Computed values

Am3Cr4LaO12 (Pm); HSE06 hybrid DFT; sizes of the largest moments within atomic spheres (Am): 5.47 μB; sizes of the largest moments within atomic spheres (Cr): 2.40 μB
BiNiO3 (R3); HSE06 hybrid DFT; sizes of the largest moments within atomic spheres (Ni): 1.49 μB; vs lab value: BiNiO3 (P-1): ordered moment = 1.76 μB (for Ni, 5 K, neutron powder diffraction)
SrFeIrO6 (P312); HSE06 hybrid DFT; sizes of the largest moments within atomic spheres (Fe): 3.36 μB; sizes of the largest moments within atomic spheres (Ir): 1.15 μB; sizes of the largest moments within atomic spheres (O): 0.37 μB
CaCrMgNaO12Si4 (C2); HSE06 hybrid DFT; sizes of the largest moments within atomic spheres (Cr): 2.47 μB
K2Tl2IrO6 (C2/m); HSE06 hybrid DFT; sizes of the largest moments within atomic spheres (Ir): 0.57 μB
Cl8In6Mn (R-3); HSE06 hybrid DFT; sizes of the largest moments within atomic spheres (Mn): 4.47 μB
NaBaMoF6 (P312); HSE06 hybrid DFT; sizes of the largest moments within atomic spheres (Mo): 1.76 μB
Li5O8Rh3 (P-1); HSE06 hybrid DFT; sizes of the largest moments within atomic spheres (Rh): 0.52 μB; sizes of the largest moments within atomic spheres (O): 0.10 μB
Cs2CoBr4 (P21/m); HSE06 hybrid DFT; sizes of the largest moments within atomic spheres (Co): 2.60 μB
AgBr6CsV (C2); HSE06 hybrid DFT; sizes of the largest moments within atomic spheres (V): 1.82 μB; sizes of the largest moments within atomic spheres (Ag): 0.32 μB; sizes of the largest moments within atomic spheres (Br): 0.14 μB
Co3HSi (Pm-3m); HSE06 hybrid DFT; sizes of the largest moments within atomic spheres (Co): 1.41 μB
Ag2F9Rb3Zn (P-3m1); HSE06 hybrid DFT; sizes of the largest moments within atomic spheres (Ag): 0.54 μB; sizes of the largest moments within atomic spheres (F): 0.17 μB
F6MgMnNi (P-31c); HSE06 hybrid DFT; sizes of the largest moments within atomic spheres (Mn): 4.32 μB; sizes of the largest moments within atomic spheres (Ni): 1.75 μB
Ba4Ir6O19 (I23); HSE06 hybrid DFT; sizes of the largest moments within atomic spheres (Ir): 0.77 μB; sizes of the largest moments within atomic spheres (O): 0.23 μB
Fe2O6SnTl (P1); HSE06 hybrid DFT; sizes of the largest moments within atomic spheres (Fe): 3.99 μB
NaVO(PO4) (Pnma); HSE06 hybrid DFT; sizes of the largest moments within atomic spheres (V): 0.72 μB